We ran PBEsol, harmonic on ZrGeSi (Cmcm) (element: Ge) and found that its minimum PBEsol ω_opt at Γ (< 0 if imaginary) is 117 cm^-1, its GGA-PBEsol frequency of the top Gamma-point phonon excluding the LO shift is 422 cm^-1, its PBEsol frequency of the softest cell-doubling mode (negative values denote imaginary modes) is 73 cm^-1, its PBEsol minimum phonon frequency ω_min (negative if imaginary, otherwise set to 0) is 0 cm^-1, its ω_max (PBEsol phonons) is 428 cm^-1 and its PBEsol mean phonon frequency ⟨ω⟩ is 216 cm^-1.

When RbI2O5F (Pc) is calculated with r2SCAN+rVV10, the average volume per atom is 19.0 Å³/atom.

We ran DFT-r2SCAN on Th2PdC2 (I4/mmm) and found that its computed VBM–CBM gap is 0.00 eV.

When BaMg4Hg5 (P4/mmm) is calculated with r2SCAN+rVV10, from the optical spectrum, the plasma frequency of the conduction electrons is 6.29 eV.

When Y4Bi3As (Pm-3m) is calculated with DFT (LDA) (remark: doubtful: it includes the strain energy of another functional's geometry), the ΔHf is -1.14 eV per atom.

When L12 yttrium trialuminide (Pm-3m) is calculated with BEEF-vdW, the average volume per atom is 19.2 Å³/atom.

Experiment gives BN (hexagonal (layered), P63/mmc) a smallest direct gap of 6.42 eV (film, 300 K, photocurrent excitation spectroscopy). When w-boron nitride (P6_3mc) (-1.6% biaxial strain in the (11-20) plane) is calculated with HSE06@PBE, the computed smallest valence-to-conduction band gap at the same k-point is 9.921 eV.

When WSi2N4 (P63/mmc) is calculated with DFT-r2SCAN, the electronic contribution to the dielectric constant from r2SCAN is 6.61.

We ran DFT-r2SCAN on ordered Sr0.5Ca0.5F2 (Pmn2_1) and found that its magnetic moment per atom is 0.00 μ_B/atom.

When HfNbCN (P4/mmm) is calculated with PBEsol with the coupling to phonons, the linear specific heat coefficient is 5.79 mJ/(mol K²).

As measured, Hf2Ni (I4/mcm) has a volume of 17.95 Å³/atom (diffraction). We ran DFT-PBE on Hf2Ni (I4/mcm) and found that its average volume per atom is 17.9 Å³/atom.

When ordered InSb0.5As0.5 (P-4m2) is calculated with PBE+D3(BJ), the average volume per atom is 32.1 Å³/atom.

We ran DFT-r2SCAN on LaCuSe2 (R-3m) and found that its computed VBM–CBM gap is 2.23 eV.

We ran DFT-r2SCAN on PtUO4 (P2_1/c) and found that its average volume per atom is 13.9 Å³/atom.

Measurements on CdGa2S4 (I-4) find a density of 4.03 g/cm³ (defect chalcopyrite). When defect chalcopyrite cadmium thiogallate is calculated with DFT-r2SCAN, the theoretical density is 3.95 g cm⁻³, the formation energy ΔEcp relative to the most competing phases is -30 meV/atom and the atomisation energy per atom is 3.50 eV per atom.

As measured, unstrained Mg2Si (Fm-3m) has a Debye temperature of 450 K (300 K). We ran DFT-PBEsol on antifluorite magnesium silicide (+1.6% uniaxial strain along [111]) and found that its polycrystalline transverse sound velocity is 4.657 km/s and its elastic-constant Debye temperature TD is 551.2 K.

We ran Boltzmann equation in r2SCAN on Li2CaSiO4 (I-42m) (temperature: 300) and found that its Tr(κL)/3 at room temperature from DFT (r2SCAN) and the Boltzmann transport equation is 7.84 W/m-K, its κ_lat along the lowest-conductivity axis (T = 300 K, r²SCAN) is 5.81 W/m-K, its ratio of the largest to the smallest principal lattice thermal conductivity at room temperature calculated with r2SCAN is 1.5, its mean phonon Γ/ω (r2SCAN, 300 K) is 1.7 % and its relative coherence contribution to the lattice thermal conductivity at room temperature (BTE, r2SCAN) is 5 %.

We ran DFT-PBEsol on hexagonal-diamond germanium (at 6 GPa) (remark: doubtful) and found that its lowest optical phonon frequency at Γ (imaginary shown as negative) is 44.83 cm^-1.

When YAgSn (P6_3mc) is calculated with DFT-PBEsol, the ΔHf is -0.68 eV per atom.

We ran TPSS on the (11-20) surface of Cd2MgS3 (P3m1) (4.1 Å film) and found that its surface ionization energy is 6.22 eV.

When beryllium-doped GaAs with a dopant concentration of 10^17 cm⁻³, grown at 750 °C and anion share 0 is calculated with r2SCAN, the log₁₀ of the valence-band hole concentration in cm⁻³ is 17.31, the log10 concentration at the solubility limit (at./cm³) is 19.59 and the chemical-potential supersaturation is -0.864 eV.

When Na2GeN2 (I-42d) is calculated with HSEsol, the magnetic moment per atom is 0.00 μ_B/atom.

We ran DFT-r2SCAN on LiYAs2 (P2_1/m) (no spin) and found that its theoretical density is 5.16 g cm⁻³, its atomisation energy per atom is 4.01 eV per atom and its DOS at EF is 0.09 per eV per atom.

We ran DFT-r2SCAN on Y2Mg2Zn (I4/mmm) and found that its magnetic moment per atom is 0.00 μ_B/atom.